Simulation summary

Within r²SCAN, V5W2Cr [I4/mmm] is found to have a mean Bader charge (V) of 0.50 e, a mean Bader charge (W) of -1.14 e and a mean Bader charge (Cr) of -0.23 e.
Indium at the aluminum position in TiCu3Al2 [P63/mmc] (sublattice concentration 1/12) was studied in GGA-PBEsol, where its substitution energy equals 0.82 eV.
C26H38CuN4O8 [P1] was studied in r2SCAN+rVV10, where its mean Bader basin volume (N) equals 10.6 Å³, its mean Bader basin volume (H) equals 6.6 Å³, its mean Bader basin volume (Cu) equals 10.2 Å³, its mean Bader basin volume (C) equals 8.2 Å³ and its mean Bader basin volume (O) equals 16.6 Å³.
Within r²SCAN, a (11-21)-oriented surface of LaPd2Cd3 [P6/mmm] is found to have a surface energy of 0.91 J/m².
Within r²SCAN, K3Li2HgF8 [P-3m1] is found to have a states at Fermi level with spin-orbit coupling of 0.60 per eV per atom.
Within r2SCAN+SOC, MnCuAu2 [Pmmn] is found to have an orbital moments (spins along b, Au) of 0.023 μB and an orbital moments (spins along c, Au) of 0.022 μB.
Within r²SCAN, the fluorine interstitial neighboring boron at a substitutional site in alpha-Ge is found to have a metastable transition level above valence band (-1/-2) of 0.22 eV.
Within HSE06, Sr2OClF [C2/m] is found to have a calculated least direct gap of 4.65 eV and a calculated band gap with spin-orbit coupling of 4.53 eV.
Within r2SCAN+U, a (100)-oriented surface of CuFeO2 [P41212] is found to have a surface ionization energy of 5.25 eV.
Y2Pd3Ga9 [C2/c] was studied in r²SCAN, where its field gradient Vzz (Y) equals 0.48 ×10²¹ V/m² and its field gradient's asymmetry (Y) equals 0.57.
Phosphorus at the silicon position in Ag2SiO3 [P212121] was studied in r2SCAN with HSE06 band edges, where its transition level above valence band (+1/0) equals 1.93 eV and its transition level below conduction band (+1/0) equals 0.09 eV.
Within RPBE, the (110) surface of BeGeAs2 [I-42d] (remark: on (110), next to As, Be and Ge) is found to have an energy of N2's fragments side by side in RPBE of 0.63 eV.
Within HSEsol, a two-dimensional crystal of Ge6SnTe8 [R-3] (1L) is found to have a calculated smallest direct gap of 0.705 eV.
1T-VS2 [P-3m1] (P = 4.5 GPa) was studied in r2SCAN+D3(BJ), where its volume equals 15.6 Å³ per atom.
Within HSE12s, FeO [Cmc21] (on the lattice of MnO) (remark: doubtful: it relaxed to a cell whose proportions differ from the given one's by over 8%) is found to have a largest spin moment on one atom of 3.535 μB. Experimentally, FeO (Fm-3m) has an ordered moment of 4.03 μB (for Fe, for the composition Fe₀.₉₉O, at 8 K, by neutron diffraction, on a powder).
Within HSE06, Ag2Cr2O7 [C2/m] is found to have a calculated band gap of 1.99 eV.
Sr2SBr2 [R-3m] was studied in HSE06+BSE, where its binding energy of the lowest direct exciton equals 0.870 eV, its energy of the lowest bright exciton equals 4.223 eV and its refractive index at 589 nm with excitons equals 2.064.
CaAsS3 [P21/c] was studied in r²SCAN, where its bulk modulus equals 33 GPa.
Within SG4, Ti3NbCo4Ni2Al2 [Cm] is found to have a density of states within about 0.4 eV of the Fermi level of 0.900 states/eV per atom.
CuScSe2 [P3m1] was studied in r²SCAN, where its nearest neighbours (Cu–Se) equals 2.39 Å and its nearest neighbours (Sc–Se) equals 2.67 Å.
Within r²SCAN, 4H-SiC is found to have a largest shear thickness coupling k2 of 0.0 %, a largest clamped film e31f of 0.05 C/m² and a largest harvesting figure of 0 GPa.
Within LC-ωPBE, NaCuAl2Se4 [I-4] is found to have a calculated smallest direct gap of 7.616 eV, a shear modulus (Hill average) of 18.58 GPa, a Young's modulus (Hill average) of 50.32 GPa, an elastic constant C11 of 78.97 GPa, an elastic constant C12 of 45.20 GPa and an elastic constant C13 of 50.27 GPa.
Within HSE06, Nb3Au2 [I4/mmm] (+3% [100] uniaxial strain) is found to have a lowest optical phonon at the zone centre (negative if imaginary) of 90.44 cm⁻¹.
ScZr4TaSi4 [P4/m] was studied in r²SCAN, where its formation energy equals -0.88 eV per atom.